The measured electron affinity of tantalum is 32 kJ/mol. For carbon, the electron affinity is 122 kJ/mol. Silver has an electron affinity of 126 kJ/mol. What is the electron affinity of potassium? It is 48 kJ/mol. The electron affinity of beryllium is not positive, as its atom forms no stable anion. The electron affinity of nickel is 112 kJ/mol.